GGA-PBEsol run on MgZnS₂ (space group Cm) finished: ε(0) = 7.8
r2SCAN+U run on V₂Mo₃O₁₄ (space group P2/c) finished: ε(0) = 111.5
r²SCAN run on LaAl(BO₃)₂ (space group R3̄) finished: ε(0) = 15.0
N12 run on lime (CaO), +1.6% biaxial strain in (111), no Poisson relaxation finished: ε(0) = 18.4; vs measured: unstrained CaO (Fm-3m): static permittivity 11.8 (283 K, dielectric measurement at 2 MHz)
r²SCAN run on AcKSe₂ (space group R3̄m), under biaxial strain of -2% in the (0001) plane finished: ε(0) = 10.6
r²SCAN run on KIn₃Cr₂O₈(OH)₆ (space group R3̄m) finished: ε(0) = 7.5
r²SCAN run on CsH₂N (space group Cm), under biaxial strain of +1% in the (100) plane finished: ε(0) = 20.5
r²SCAN run on InAlB₂N₄ (space group I4̄2m) finished: ε(0) = 15.2